Calculated properties

1. TiWC [P3m1, trigonal]: r²SCAN electronic density of states near the Fermi level (within about 0.2 eV) 0.243 states/eV per atom, average band velocity magnitude at EF 2.333 10⁵ m/s, Voigt–Reuss–Hill shear modulus 131.4 GPa, Hill Young's modulus EH 337.0 GPa, C11 473.1 GPa, C12 173.7 GPa
2. CdZnO2 [I41/amd]: GGA-PBEsol electronic density of states near the Fermi level (within about 0.2 eV) 0.018 states/eV per atom
3. Nb: GGA-PBEsol electronic density of states near the Fermi level (within about 0.4 eV) 1.337 states/eV per atom, largest normal-mode wavenumber at the simulation cell's Brillouin-zone center 220.3 1/cm
4. double perovskite LiLa2MoO6: a test of r2SCAN's magnetic order (no splitting calculated) average altermagnetic spin splitting (HSE06) 0.000 eV
5. matlockite PbClF: a fit to the RPA's screening (on r2SCAN's bands) screening parameter μ 1.28 Å⁻¹
6. LiSrBi [P6_3/mmc, hexagonal]: HSE06 calculated band gap 1.2 eV
7. BaPt2B2 [I4/mmm, tetragonal]: r²SCAN width of the energy window where the principal components of Re ε differ in sign 0.00 eV, chroma 1, L* colour parameter 72, red–green coordinate a* 1, CIE 1976 colour parameter b* -1, lowest plasma energy ħω_p over all polarisations 3.50 eV
8. Sc3Ru [I-42m, tetragonal]: GGA-PBEsol density 4.89 g/cm3, DOS at EF 1.30 per eV per atom
9. CoNiSi2(010) [Pmn2_1, orthorhombic], film thickness 15.5 Å: MACE-MPA-0 (machine-learned potential) γ_surf 2.2 J/m2
10. Ba2LaTaO6 [C2/m, monoclinic]: r²SCAN density 7.08 g/cm3, energy relative to competing phases -33 meV per atom
11. Cs3Mn2Fe4As6 [Immm, orthorhombic]: r²SCAN energy of the lowest non-ferromagnetic order relative to the ferromagnetic state -397 meV per magnetic atom
12. CaSn2Ge2 [P-3m1, trigonal]: GGA-PBEsol lowest zone-centre optic mode frequency (negative when imaginary) 72.70 1/cm, ρph(300 K) in the ab plane 26.54 micro-ohm cm, phonon-limited resistivity along the c axis at room temperature 62.80 micro-ohm cm, EPC constant λ 0.500, mean free path le of conduction electrons at room temperature 7.943 nm
13. chalcopyrite LiAlTe2: HSEsol calculated lowest direct bandgap 2.96 eV, calculated Eg (with SOC) 2.71 eV, density 4.11 g/cm3, energy relative to competing phases -58 meV per atom
14. clausthalite (PbSe), P = 2 GPa: GW (G0W0 from PBE) calculated smallest direct gap 0.470 eV; vs experimental value: PbSe (rocksalt, Fm-3m) at ambient pressure: smallest direct gap = 0.29 eV (300 K, direct)
15. beta-CsCoO2, transition: Néel: r2SCAN linear response θCW (linear response) -145 K, width of the magnon spectrum calculated by linear response 217 meV, spin-wave velocity (linear response) 40.6 km/s
16. antifluorite Na2O: r²SCAN calculated band gap 2.6 eV
17. RePdPt7Pb [I4/mmm, tetragonal]: r²SCAN density 19.54 g/cm3, energy relative to competing phases 34 meV per atom, cohesive energy per atom 5.53 eV/atom, DOS at EF 0.71 per eV per atom
18. NaFe2O3 [P-1, triclinic]: r²SCAN formation energy from the elements -1.6 eV/atom
19. PtAg3 [Pmmm, orthorhombic]: GGA-PBEsol atomic volume 16 Å³ per atom
20. ScTa4C5 [I4/m, tetragonal]: GGA-PBE net magnetic moment μ 0.0 μ_B/atom
21. rock-salt NbC [Fm-3m], at 1.5 GPa: GGA-PBEsol atomic volume 11 Å³ per atom; vs experimental value: NbC (Fm-3m) at ambient pressure: volume = 11.16 Å³/atom (diffraction)
22. ordered CoPdGe0.5Si1.5 [Pm, monoclinic]: SevenNet-0 (machine-learned potential) B0 168 GPa
23. ScAlN2 [R-3m], +1.6% biaxial strain in the (0001) plane, other dimensions held: LDA hole effective mass (harmonic mean over directions) 0.474 m_0, E(ε) − E(0) 9.174 meV per atom, half-trace of the in-plane stress tensor (compression negative) 9.354 GPa
24. body-centered cubic V, uniaxial strain ∥ [001]: +1%: r²SCAN atomic volume 13 Å³ per atom; vs experimental value: unstrained V (Im-3m): volume = 13.72 Å³/atom (diffraction)
25. IrRhAl2 [P4/mmm]: MACE-MPA-0 (machine-learned potential) formation energy from the elements -1.0 eV/atom
26. CeRe4Al2 [Cmmm]: GGA-PBE density 12.15 g/cm3, energy relative to competing phases 75 meV per atom, cohesive energy per atom 6.24 eV/atom, DOS at EF 0.98 per eV per atom
27. cubic spinel CdCr2O4, Cd-site Ga, substituted fraction x = 1/4: SCAN (remark: doubtful: it includes the strain energy of another functional's geometry) ΔE_sub 0.4 eV
28. Ta5Ni4Os3 [P4/mmm, tetragonal]: r²SCAN formation energy from the elements -0.3 eV/atom
29. MnOs [Pm-3m, cubic]: r²SCAN absorption length at 30.4 nm (TDDFT) 20.2 nm, absorption length at 58.4 nm (TDDFT) 5.5 nm, TD-DFT reflectivity R at λ = 30.4 nm 1.01 %, TD-DFT reflectivity R at λ = 58.4 nm 21.6 %
30. Ba3Ir(CN)3 [P6_3/m, hexagonal], temperature: 300: r²SCAN maximum directional lattice thermal conductivity at room temperature from the Boltzmann transport equation with r2SCAN 2.68 W/mK, lattice thermal conductivity along the least conductive direction at room temperature (r2SCAN) 1.45 W/mK, lattice thermal conductivity anisotropy κ_max/κ_min at room temperature (r2SCAN) 1.9, average lattice thermal conductivity κL at room temperature without isotope scattering (Boltzmann transport equation, r2SCAN) 1.87 W/mK, mean fractional phonon linewidth ⟨Γ/ω⟩ at room temperature from r²SCAN 3.7 %, r2SCAN BTE coherent share of κ_lat at room temperature 9 %
31. Ba2ScInO5 [Pmc2_1, orthorhombic]: r²SCAN net magnetic moment μ 0.0 μ_B/atom
32. CsGaTeS [Immm, orthorhombic]: r²SCAN calculated band gap 1.7 eV